Task: estimate the Stillinger-Weber (force field) result for zincblende CdTe (-0.5% biaxial strain in the (110) plane).
Answer: volume 34.2 Å³ per atom
Experiment gives unstrained CdTe (F-43m) a volume of 34.01 Å³/atom (diffraction).

Task: estimate the DFT-r2SCAN result for rock-salt ScS (Fm-3m).
Answer: volume 17.7 Å³ per atom
When it is measured, the volume is 17.23 Å³/atom (diffraction).

Q: What does DFT-PBE give for the manganese sulfide MnS₃ (P6₃/mcm)?
A: The volume is 18.2 Å³ per atom.

Task: estimate the DFT-r2SCAN result for CsSbO₃ (P2₁/m).
Answer: volume 20.4 Å³ per atom